Calculated properties

We ran HSE06 on CaF2 [Fm-3m] (-1% biaxial strain in the (001) plane) and found that its calculated energy gap is 9.54 eV. In experiments on unstrained CaF2 (Fm-3m), the band gap is 12.0 eV.
When antifluorite magnesium stannide [No. 225] (+1% equibiaxial strain in (001)) is calculated with PBEsol, the lowest Γ-point phonon frequency excluding acoustic modes (imaginary reported as negative) is 185.5 cm^-1.
We ran r²SCAN on orthorhombic Fr₅Cu₄O₉ [No. 71] and found that its calculated energy gap is 1.07 eV.
We ran PBE on tetragonal Mn₂IrPt [No. 123] and found that its crystal density is 14.77 g/cm3, its energy above the lowest-energy combination of other phases is 48 meV per atom, its cohesive energy of the solid is 5.52 eV atom⁻¹ and its N(E_F) is 0.76 per eV per atom.
We ran r²SCAN on hexagonal VMnB [No. 189] and found that its heat of formation is -0.54 eV atom⁻¹.
When monoclinic Cs₂HfTe₃ [No. 12] is calculated with PBE, the crystal density is 4.45 g/cm3 and the cohesive energy of the solid is 3.52 eV atom⁻¹.
We ran HSE06 on a two-dimensional crystal of tetragonal copper(I) chloride (CuCl) [No. 138] (number of layers: 4) and found that its calculated energy gap is 3.75 eV. As measured, bulk CuCl (γ) has a band gap of 3.4 eV (direct).
When Li2CaGe2 [R-3m] is calculated with r²SCAN+rVV10, the net magnetic moment μ is 0.00 μ_B/atom.
When rhombohedral WMoC [No. 160] is calculated with SevenNet-l3i5 (machine-learned potential), the polycrystalline shear modulus in the Voigt-Reuss-Hill approximation is 76.88 GPa, the VRH Young's modulus is 208.4 GPa, the C11 is 325.8 GPa, the C12 is 180.3 GPa, the C13 is 193.2 GPa and the C33 is 380.6 GPa.
When tetragonal STO (SrTiO₃) [No. 99] is calculated with HSE06, the calculated energy gap is 3.29 eV. When SrTiO3 (Pm-3m) is measured, the band gap is 3.2 eV (bulk).
We ran r²SCAN on W2NbC3 [P-6m2] and found that its electronic DOS in a window of about ±0.2 eV centered on the Fermi energy is 0.345 states/eV per atom, its polycrystalline shear modulus in the Voigt-Reuss-Hill approximation is 220.9 GPa, its VRH Young's modulus is 549.0 GPa, its C11 is 620.3 GPa, its C12 is 230.0 GPa and its C13 is 156.4 GPa.
We ran the Bethe-Salpeter equation (on r²SCAN's bands) on K2CeBr6 [P-31m] and found that its lowest singlet exciton binding energy from the Bethe–Salpeter equation is 1.949 eV, its E(first bright exciton) − E(S_1) is 406 meV, its total oscillator strength of the lowest bright exciton is 0.12 per nm³, its oscillator strength f of the lowest-energy bright exciton, maximized over light polarization is 0.4 per nm³ and its singlet–triplet energy gap ΔE_ST is 2.4 meV.